crystal  symmetry  system  method  result  measured
HfSiO4  I41/amd  at 12 GPa  PET-OMAD-S (machine-learned potential)  lowest ω_opt(Γ) (< 0 if imaginary) 96.66 cm^-1; mean coefficient of linear thermal expansion at T = 300 K 1.868 ×10⁻⁶ K⁻¹; Gruneisen gamma at 300 K 0.585; Cp(300 K) 98.88 J/(mol K); 298.15 K entropy 89.16 J/(mol K)  HfSiO4 (I41/amd) at ambient pressure: linear thermal expansion coefficient = 2.77 10⁻⁶/K (polycrystal, 298 K, high-temperature XRD)
SrMgBiH  P3̄m1  element: Sr  PBEsol, harmonic, at constant volume  constant-volume heat capacity at 298 K (PBEsol, harmonic approximation) 82.4 J/(mol K)  -
Ru₂P  Fm3̄m  -  DFT-PBEsol  lowest ω_opt(Γ) (< 0 if imaginary) 207.3 cm^-1; mean coefficient of linear thermal expansion at T = 300 K 6.953 ×10⁻⁶ K⁻¹; Gruneisen gamma at 300 K 2.020; Cp(300 K) 70.56 J/(mol K); 298.15 K entropy 87.39 J/(mol K)  -
LiTa₃Au₂H₄  P4/mmm  element: H  a learned potential, harmonic, on a structure that the potential relaxed and DFT didn't  first phononic band gap edge ratio from a machine-learned interatomic potential (upper/lower, 1 when there is no gap) 2.23; zero-point energy from a machine-learned potential 112.1 meV per atom; harmonic lattice entropy at 298 K from ML force field phonons 248 J/(mol K); centroid of the H partial VDOS from a machine-learned force field (MLFF) 1285 cm^-1  -
KAlSiO₄  I4̄  -  a learned potential, harmonic, at constant volume, on a structure that the potential relaxed and DFT didn't  harmonic phonon heat capacity at 298 K calculated with a machine-learned potential 117.6 J/(mol K)  KAlSiO4 (kaliophilite): heat capacity = 119.8 J/(mol K) (298 K)
C15 ScAl₂  -  -  DFT-PBEsol  lowest ω_opt(Γ) (< 0 if imaginary) 159.6 cm^-1; mean coefficient of linear thermal expansion at T = 300 K 11.61 ×10⁻⁶ K⁻¹; Gruneisen gamma at 300 K 1.525; Cp(300 K) 69.15 J/(mol K); 298.15 K entropy 75.51 J/(mol K)  -
scheelite-type BaWO4  I41/a  -  PBEsol, quasi-harmonic to first order, at constant pressure, with the electrons' part, if any  isobaric heat capacity Cp at 300 K (PBEsol) 118.2 J/(mol K)  heat capacity = 133.8 J/(mol K) (298 K)
PaTaRe₂  Fm3̄m  -  PET-OMat, quasi-harmonic to first order, at constant pressure (on a structure that the potential relaxed and DFT didn't)  constant-pressure heat capacity at 300 K from a machine-learning potential 98.4 J/(mol K)  -
Na₂CrF₄  P2₁/c  -  a learned potential, quasi-harmonic to first order, at constant pressure, on a structure that the potential relaxed and DFT didn't  constant-pressure heat capacity at 300 K from a machine-learning potential 160.3 J/(mol K)  -
cubic Li₃Bi  Fm3̄m  -  DFT-PBEsol  lowest ω_opt(Γ) (< 0 if imaginary) 167.9 cm^-1; mean coefficient of linear thermal expansion at T = 300 K 32.87 ×10⁻⁶ K⁻¹; Gruneisen gamma at 300 K 1.474; Cp(300 K) 92.96 J/(mol K); 298.15 K entropy 119.80 J/(mol K)  -
GaSb-I  -  P = 2 GPa  PET-OMAD-S (machine-learned potential)  mean coefficient of linear thermal expansion at T = 300 K 4.172 ×10⁻⁶ K⁻¹; Gruneisen gamma at 300 K 0.502; Cp(300 K) 47.54 J/(mol K); 298.15 K entropy 77.74 J/(mol K)  GaSb (F-43m) at ambient pressure: Grüneisen parameter = 0.75 (high-temperature value, thermal expansion), heat capacity = 11.6 cal/(mol K) (298 K, calorimetry), standard entropy = 18.18 cal/(mol K) (298.15 K); GaSb (cubic, F-43m) at ambient pressure: linear thermal expansion coefficient = 6.7 10⁻⁶/K (298 K)
CuAu-type NbIr  -  -  DFT-PBEsol  lowest ω_opt(Γ) (< 0 if imaginary) 150.9 cm^-1; mean coefficient of linear thermal expansion at T = 300 K 7.060 ×10⁻⁶ K⁻¹; α⊥c(300 K) 7.338 ×10⁻⁶ K⁻¹; linear expansion coefficient α∥c at 300 K 6.503 ×10⁻⁶ K⁻¹; Gruneisen gamma at 300 K 2.303; Cp(300 K) 49.54 J/(mol K)  -
gamma-MoC  -  -  DFT-PBEsol  lowest ω_opt(Γ) (< 0 if imaginary) 547.4 cm^-1; mean coefficient of linear thermal expansion at T = 300 K 3.741 ×10⁻⁶ K⁻¹; α⊥c(300 K) 3.883 ×10⁻⁶ K⁻¹; linear expansion coefficient α∥c at 300 K 3.456 ×10⁻⁶ K⁻¹; Gruneisen gamma at 300 K 1.472; Cp(300 K) 34.84 J/(mol K)  MoC (phase not stated): linear thermal expansion coefficient = 5.95 10⁻⁶/K (273 to 1073 K), linear thermal expansion coefficient = 5.67 10⁻⁶/K (298 to 1273 K), heat capacity = 30.88 J/(mol K) (298.15 K)
Cs₂Te₂  Cmmm  temperature: 300  self-consistent phonons (a learned potential corrected by r2SCAN+rVV10, on DFT's structure as the potential relaxed it when warm)  SCPH lowest static phonon frequency of the superlattice at 300 K with an interatomic potential corrected to the r2SCAN level 20 cm^-1; SCPH static frequency of the lowest cell-doubling phonon at 300 K with an r2SCAN-corrected MLIP 25 cm^-1; lowest static optical phonon frequency at Γ (SCPH, r²SCAN-corrected potential, 300 K) 40 cm^-1; anharmonicity measure σ at 300 K from SCPH with an r2SCAN+rVV10-corrected potential 0.28; vibrational contribution to the free energy at 300 K by SCPH with an interatomic potential corrected to the r2SCAN level -96.7 meV per atom; vibrational entropy at 300 K by SCPH in a potential corrected to r2SCAN 226.4 J/(mol K)  -
Ga₂AlAs₃  P3m1  -  DFT-PBEsol  lowest ω_opt(Γ) (< 0 if imaginary) 57.61 cm^-1; mean coefficient of linear thermal expansion at T = 300 K 5.126 ×10⁻⁶ K⁻¹; α⊥c(300 K) 5.075 ×10⁻⁶ K⁻¹; linear expansion coefficient α∥c at 300 K 5.229 ×10⁻⁶ K⁻¹; Gruneisen gamma at 300 K 0.650; Cp(300 K) 137.52 J/(mol K)  -
Heusler LiIrGa₂  -  -  PET-OMAD-S (machine-learned potential)  lowest ω_opt(Γ) (< 0 if imaginary) 144.9 cm^-1; mean coefficient of linear thermal expansion at T = 300 K 13.86 ×10⁻⁶ K⁻¹; Gruneisen gamma at 300 K 1.901; Cp(300 K) 93.56 J/(mol K); 298.15 K entropy 131.12 J/(mol K)  -